Calculated properties

PET-OMat, harmonic, on a structure that the potential relaxed and DFT didn't gives Bi2RuO5 (Immm, orthorhombic) a lowest optical phonon at Γ (negative if imaginary) by a learned potential of 71 cm⁻¹, a highest phonon at Γ without the LO shift by a learned potential of 649 cm⁻¹, a lowest phonon among the waves that double the cell (negative if imaginary) by a learned potential of 42 cm⁻¹, a most imaginary phonon (negative, or 0 if there is none) by a learned potential of 0 cm⁻¹, a top of the phonon spectrum by a learned potential of 742 cm⁻¹ and a mean phonon frequency by a learned potential of 302 cm⁻¹.

HISS predicts that MnAl (Pm-3m, cubic) (ferromagnetic alignment) has a largest spin moment on one atom of 3.522 μB. In experiments on MnAl (τ, P4/mmm), the ordered moment is 1.94 μB (for Mn).

GGA-PBEsol predicts that the (010) face of Ag2PdF4 (P21/c, monoclinic) (8.7 Å thick film) has a surface ionization energy of 5.96 eV.

r2SCAN meta-GGA gives LiNd6O4(BO3)3F2 (C2/c, monoclinic) an electrons per atom (filled shells, Nd 5d) of 1.2, a band centre from the valence band top (filled shells, Nd 5d) of -2.31 eV, an electrons per atom (filled shells, B 2p) of 1.0, a band centre from the valence band top (filled shells, B 2p) of -4.01 eV, an electrons per atom (filled shells, O 2p) of 4.9 and a band centre from the valence band top (filled shells, O 2p) of -1.84 eV.

GGA-PBEsol gives Ga4Al3PAs6 (R3m) (-3% uniaxial strain along [0001]) a lowest optical phonon at the zone centre (negative if imaginary) of 36.11 cm⁻¹.

r2SCAN+rVV10 predicts that ordered Sr0.5Ca0.5Se (P4/mmm, tetragonal) has a bulk over shear modulus of 1.49, a longitudinal sound speed of 4.74 km/s, a transverse sound speed of 2.82 km/s, a mean sound speed of 3.12 km/s, a Debye temperature of 305 K and a minimum lattice thermal conductivity of 0.62 W/(m K).

HSE06 hybrid DFT predicts that interstitial H in Si2SeS3 (Cm) has a transition level above valence band (+1/-1) of 2.06 eV and a transition level below conduction band (+1/-1) of 1.43 eV.

HSE06 hybrid DFT gives Ga-site Ti in monoclinic Ga2O3 (4i site at (0.34, 0, 0.19)) (remark: further charges may be stable) a relaxation energy (hole capture at charge 0) of 1.00 eV, a mean phonon energy (hole capture at charge 0) of 76 meV, a lower bound on the Huang Rhys factor (hole capture at charge 0) of 13.3, a classical barrier to nonradiative capture (hole capture at charge 0) of 1.50 eV and an emission peak if radiative (hole capture at charge 0) of 2.46 eV.

r2SCAN+rVV10 predicts that GaSn2Sb (I-42d, tetragonal) has an electrons per atom (filled shells, Sn 5p) of 2.5, a band centre from the Fermi level (filled shells, Sn 5p) of -3.28 eV, an electrons per atom (filled shells, Sb 5s) of 1.6, a band centre from the Fermi level (filled shells, Sb 5s) of -10.01 eV, an electrons per atom (filled shells, Sb 5p) of 3.3 and a band centre from the Fermi level (filled shells, Sb 5p) of -3.32 eV.

r2SCAN+rVV10 predicts that Zr3TeI7 (P3m1) has an electron density of states mass of 2.3 m_e, an effective density of conduction states at 300 K of 8.5e+19 per cm³, a distance to the next conduction band of its spin of 0.14 eV, a distance to the conduction bottom of the other spin of 0.38 eV, a hole mass of 7.7 m_e and a hole density of states mass of 6.4 m_e.

GGA-PBEsol predicts that RbAu2PSe4 (I222, orthorhombic) (ε_biax = +1.5% in the (001) plane) has a hole mass (harmonic mean over directions) of 0.501 m_e, an energy relative to the unstrained cell of 1.860 meV/atom and a mean in-plane stress, positive in tension of 0.707 GPa.

GGA-PBEsol gives calcium titanate-type MgAl2O4 a lattice constant a of 2.782 Å, a lattice constant b of 9.192 Å, a lattice constant c of 9.382 Å, a density of 3.938 g/cm³, a mean distance to the nearest neighbour of 1.904 Å and a mean distance from Mg to its 6 nearest neighbours of 2.139 Å. In experiments on it, a = 2.79, b = 9.213, c = 9.397 Å (single crystal, single-crystal X-ray diffraction, on the paper's own axes). In experiments on MgAl2O4 (Fd-3m), the density is 3.6 g/cm³.

r2SCAN+rVV10 gives the (111) surface of Mn2Rh6B (Fm-3m) (13.4 Å film) a work function of 4.83 eV.

r2SCAN+rVV10 predicts that Ba3SiO (Imma) has an electron mass (along b) of 0.22 m_e, an electron mass (along a) of 0.45 m_e and an electron mass (along c) of 0.51 m_e.

rVV10 predicts that ZrTeSe4 (C2/m) has a bulk modulus of 33 GPa.

HSE06 hybrid DFT predicts that C11H12N2O4S (P-1) has a calculated least direct gap of 3.90 eV and a calculated band gap with spin-orbit coupling of 3.84 eV.

r2SCAN+rVV10 predicts that melt-quenched amorphous GeSiTeSe (atomic ratio Ge:Si:Te:Se = 8:21:52:19) (remark: a learned potential made the glass) has a density of 4.545 g/cm³, a Young's modulus of 17.164 GPa, a mean coordination of 2.610, a mean bond length of 2.526 Å and a formation energy of -0.076 eV/atom.

r2SCAN+U, scaled to measurement predicts that Ca4Nb2O9 (P21/c, monoclinic) has an energy of Mn²⁺'s emission from r2SCAN+U of 1.66 eV.

r2SCAN+rVV10 predicts that MgGa2Br8 (C2/m) has a mean Bader basin volume (Mg) of 6.0 Å³, a mean Bader basin volume (Ga) of 12.6 Å³ and a mean Bader basin volume (Br) of 38.0 Å³.

HSE06 hybrid DFT gives Bi-site C in BaMgBiF (P4/nmm, tetragonal) a transition level above valence band (0/-1) of 0.71 eV and a transition level below conduction band (0/-1) of 0.79 eV.

r2SCAN meta-GGA gives ordered Mg0.75Zn0.25O (I-43m, cubic) a formation energy of -2.62 eV/atom.

r2SCAN+U ΔSCF, scaled to measurement gives Sr3PI3 (I4132) an estimated energy of Ce³⁺'s lowest 4f-5d absorption of 2.64 eV.

r2SCAN+SOC predicts that holes in ScAlO3 (P21/m) has a Seebeck coefficient at 600 K (doping 1e+18 per cm³) of 836 μV/K, a Seebeck coefficient at 600 K (doping 1e+19 per cm³) of 638 μV/K, a Seebeck coefficient at 600 K (doping 1e+20 per cm³) of 440 μV/K and a Seebeck coefficient at 600 K (doping 1e+21 per cm³) of 244 μV/K.

GGA-PBEsol gives Bi substituting for Sb (site 2 of 3) in Al4B2As3Sb3 (Cm) (1 in 9) (remark: doubtful: it relaxed to a cell whose proportions differ from the given one's by over 8%) a substitution energy of 0.71 eV.

r2SCAN+rVV10 shifted to the HSE06 gap gives SiOCl2 (P-1, triclinic) a refractive index at long wavelengths of 1.60, an electronic permittivity of 2.56, a refractive index at 589 nm of 1.61, a birefringence at long wavelengths of 0.093, a birefringence at 589 nm of 0.099 and a Abbe number of 59.

HSE06 hybrid DFT gives a complex of O-site F and Zr-site Al in monoclinic ZrO2 a binding energy (positive if they attract) (Fermi level at mid-gap) of 0.65 eV, a binding energy (positive if they attract) (Fermi level at the conduction band's bottom) of 0.51 eV and a binding energy (positive if they attract) (between neutral defects) of 4.81 eV.

r2SCAN+rVV10 gives Ba3Ir (P63/mcm, hexagonal) a volume of 48.9 Å³/atom.

HSE06 hybrid DFT predicts that interstitial O in NdOCl (P4/nmm) (remark: 4f levels left out) has a transition level above valence band (+2/0) of 0.57 eV, a transition level below conduction band (+2/0) of 5.49 eV, a transition level above valence band (0/-1) of 3.26 eV, a transition level below conduction band (0/-1) of 2.80 eV, a transition level above valence band (-1/-2) of 3.28 eV and a transition level below conduction band (-1/-2) of 2.78 eV.

PBEsol+DMFT predicts that NiRu3Co2 (Amm2, orthorhombic) (ε_biax = +3% in the (100) plane) has a largest lasting moment of a d shell in the paramagnet of 0.662 μB, a largest instantaneous moment of a d shell of 1.628 μB and a mass enhancement of the quasiparticles of 1.720.

r2SCAN meta-GGA predicts that Dy3Ni6Ga2 (Im-3m, cubic) has a unscreened plasma energy of free electrons of 2.19 eV, a lowest plasmon of 14.57 eV, a plasmonic quality −ε1/ε2 at 633 nm of 0.55, a sunlight absorbed by an opaque piece of 38 %, a daylight through a 10 nm film of 22 % and a mean interband ε2 from 800 to 2500 nm of 47.

r2SCAN meta-GGA gives the (111) surface of Heusler Rh2MnSn (Fm-3m) a surface energy of 1.80 J/m2.

r2SCAN+rVV10 gives melt-quenched amorphous Hf–Si–Al–O (25.6 at.% Hf, 5.7 at.% Si, 2.4 at.% Al and 66.3 at.% O) (remark: a learned potential made the glass; this method failed its lab check; its conductivities tend to be low) a Allen-Feldman thermal conductivity (600 K) of 0.892 W/(m K).